BaS2 (I4/mcm) was studied in HSEsol, where its formation energy equals -1.60 eV/atom.
Bi4S4I3Cl (P3m1) was studied in PET-OMat-S+D3(BJ) (machine-learned potential), where its formation energy equals -0.65 eV/atom.
Al2WN3 (P3m1) was studied in r2SCAN, where its formation energy equals -0.89 eV/atom.
Within PBEsol, AuBiF6 (Fm-3m) is found to have a formation energy of -1.57 eV/atom.
Within PBEsol, CdI2-type CoI2 is found to have a formation energy of -0.02 eV/atom. Experiment gives it a formation enthalpy of -86 kJ/mol (298 K).
Within r2SCAN, RhPtGe2 (Pmc21) is found to have a formation energy of -0.56 eV/atom.
Sn2TeBr2 (R-3m) was studied in r2SCAN+rVV10, where its formation energy equals -0.56 eV/atom.
Within HSE06, SrCaCu2Si2 (P4mm) is found to have a formation energy of -0.32 eV/atom.
Within r2SCAN, NaSc3B4Sb2 (P-3m1) is found to have a formation energy of -0.71 eV/atom.
Ta5VAu2 (P-4m2) was studied in r2SCAN, where its formation energy equals -0.07 eV/atom.
CdRu2Al3 (P4/mmm) was studied in r2SCAN+rVV10, where its formation energy equals -0.50 eV/atom.
Within PET-OMAD-S (machine-learned potential), Ti2C (P-3m1) is found to have a formation energy of -0.72 eV/atom.
BaY2O2 (I4/mmm) was studied in r2SCAN+rVV10, where its formation energy equals -2.53 eV/atom.
Ge2In2S5 (P-3m1) was studied in rVV10, where its formation energy equals -0.52 eV/atom.
CsRbThPbS4 (P2/m) was studied in r2SCAN+SOC, where its formation energy equals -1.63 eV/atom.
K2Na2SeTe (P4mm) was studied in SCAN, where its formation energy equals -1.21 eV/atom.
Within r2SCAN-L, Al3Zr (P4/mmm) is found to have a formation energy of -0.15 eV/atom. Experimentally, Al3Zr (D023 tetragonal (tI16), I4/mmm) has a formation enthalpy of -0.5348 eV/atom (298 K, solution calorimetry in liquid Al).
Within r2SCAN, Ta6W5Pb2 (I4/mmm) is found to have a formation energy of 0.03 eV/atom.
Within PBEsol, Ag5Cd3Al4 (P-6m2) is found to have a formation energy of -0.07 eV/atom.
Sc2Ni2Sn3 (Cmcm) was studied in r2SCAN, where its formation energy equals -0.47 eV/atom.
Within r2SCAN, Ta3MoCr8 (P3m1) is found to have a formation energy of 0.14 eV/atom.
Sc2Fe9Ga (P4/mmm) was studied in PET-OMat-S (machine-learned potential), where its formation energy equals 0.02 eV/atom.
A chemically disordered alloy of TiCu0.25Ni0.75Si (Pnma) was studied in r2SCAN, where its formation energy equals -0.79 eV/atom.
Sc6TeSe2S3 (C2/m) was studied in r2SCAN, where its formation energy equals -1.87 eV/atom.